Simulation summary

When unstrained ZrRuSi (P-62m) is measured, the volume is 15.78 Å³/atom (diffraction). DFT-PBEsol predicts that ZrRuSi [Pnma] (+1.2% [001] uniaxial strain) has a mean atomic volume of 15.8 Å³ per atom.
As measured, HgSe (F-43m) has a volume of 28.15 Å³/atom (diffraction). DFT (LDA) predicts that HgSe [P6_3/mmc] (remark: doubtful: it relaxed to a cell whose proportions differ from the given one's by over 8%) has a mean atomic volume of 26.8 Å³ per atom.
In the lab, YbRhIn5 (P4/mmm) shows a volume of 22.45 Å³/atom (diffraction). DFT-r2SCAN gives YbRhIn5 [P4/mmm] a mean atomic volume of 22.7 Å³ per atom.
DFT-r2SCAN gives Ba3Pd20O40 [Cm] a mean atomic volume of 12.4 Å³ per atom.
DFT-HSE06 gives ordered ZnIBr0.5Cl0.5 [Cmc2_1] a mean atomic volume of 36.8 Å³ per atom.
As measured, ZrPd3 (P63/mmc) has a volume of 15.74 Å³/atom (diffraction). DFT-r2SCAN gives D024 ZrPd3 a mean atomic volume of 16.0 Å³ per atom.
PET-MAD-S 1.6 (machine-learned potential) gives ScCu4Cd [F-43m] (-1.2% biaxial strain in the (110) plane) a mean atomic volume of 14.0 Å³ per atom.
In the lab, YNbO4 (C2/c) shows a volume of 12.36 Å³/atom (diffraction). DFT-r2SCAN predicts that YNbO4 [C2/m] has a mean atomic volume of 15.3 Å³ per atom.
DFT-r2SCAN gives ordered AgGaS0.5Te1.5 [P1] a mean atomic volume of 28.1 Å³ per atom.
r2SCAN+rVV10 predicts that Y2Se5 [Cmcm] has a mean atomic volume of 22.9 Å³ per atom.
DFT (LDA) gives MgPbHg2Te4 [I-42m] a mean atomic volume of 35.9 Å³ per atom.
DFT-HSE06 gives Al11V4O24 [R3] a mean atomic volume of 9.0 Å³ per atom.
r2SCAN+rVV10 gives Ga2TeSeS [Cc] a mean atomic volume of 26.3 Å³ per atom.
As measured, Cs0.5Li0.5PO3 (Fdd2) has a volume of 15.19 Å³/atom (296 K, diffraction). DFT-r2SCAN predicts that ordered Cs0.5Li0.5PO3 [Fdd2] has a mean atomic volume of 15.3 Å³ per atom.
r2SCAN+rVV10 gives GaSiTe [R-3m] a mean atomic volume of 26.6 Å³ per atom.
r2SCAN+rVV10 predicts that PbHgGa2I8 [C2/m] has a mean atomic volume of 42.3 Å³ per atom.
PET-OMat-S (machine-learned potential) gives PtCu3 [R-3m] a mean atomic volume of 13.0 Å³ per atom.
r2SCAN+U gives Ca3Fe2W2O12 [Pm] a mean atomic volume of 12.0 Å³ per atom.
r2SCAN+D3(BJ) gives Hf2TiSe4Te2 [P3m1] a mean atomic volume of 26.0 Å³ per atom.
Experiment gives Sn2P2Se6 (P21/c) a volume of 25.25 Å³/atom (diffraction). PBE+D3 predicts that Sn2P2Se6 [P21/c] has a mean atomic volume of 24.6 Å³ per atom.
rev-vdW-DF2 gives PdO2 [Pnma] a mean atomic volume of 11.1 Å³ per atom.
DFT-PBEsol gives Y2SnS [R-3m] a mean atomic volume of 23.9 Å³ per atom.
r2SCAN+rVV10 gives YSbTe [P4/nmm] a mean atomic volume of 27.9 Å³ per atom.
r2SCAN+rVV10 predicts that C9H10AsNO4 [P-1] has a mean atomic volume of 9.7 Å³ per atom.